First-principles data

Q: What does r²SCAN give for intermetallic MgTa$_{3}$Fe$_{8}$ in P3m1, #156?
A: The cell volume per atom is 13.4 Å³/atom.

Q: What does r2SCAN+rVV10 give for GeSbSe$_{4}$ in C2/m, #12?
A: The cell volume per atom is 28.3 Å³/atom.

Q: What does r2SCAN+rVV10 give for TeBrCl in P2$_{1}$/c, #14?
A: The cell volume per atom is 30.4 Å³/atom.

Q: What does r²SCAN give for the lanthanum copper phosphide LaCu$_{4}$P$_{2}$ in R-3m, #166?
A: The cell volume per atom is 15.3 Å³/atom.

Q: What does GGA-PBEsol give for intermetallic Hf$_{4}$AgIn$_{3}$ in I4/mmm, #139 ((100) plane strained biaxially by +1%)?
A: The cell volume per atom is 20.4 Å³/atom.

Task: estimate the HSE result for Al$_{4}$AsSbBi$_{2}$ in P2/m, #10 (P = 1.5 GPa).
Answer: cell volume per atom 22.7 Å³/atom

Q: What does r²SCAN give for Al2CO in Pna21?
A: The cell volume per atom is 11.1 Å³/atom.

Q: What does r²SCAN give for the strontium platinum gallium silicide SrPt$_{2}$GaSi in P4/nmm, #129?
A: The cell volume per atom is 19.0 Å³/atom.

Task: estimate the r²SCAN result for B3 BeS.
Answer: cell volume per atom 14.5 Å³/atom

Task: estimate the r²SCAN result for Ti$_{2}$Nb$_{2}$SiB$_{6}$ in P-6m2, #187.
Answer: cell volume per atom 10.1 Å³/atom

Task: estimate the PET-OMat-S+D3(BJ) (machine-learned potential) result for SbAsTe$_{3}$ in Pm, #6 (ordering with Pm symmetry, 67% of pairs unlike).
Answer: cell volume per atom 30.8 Å³/atom

In the lab, LiSiBO4 (I-4) shows a volume of 9.29 Å³/atom (diffraction).
Q: What does r²SCAN give for LiSiBO$_{4}$ in Pc, #7?
A: The cell volume per atom is 9.4 Å³/atom.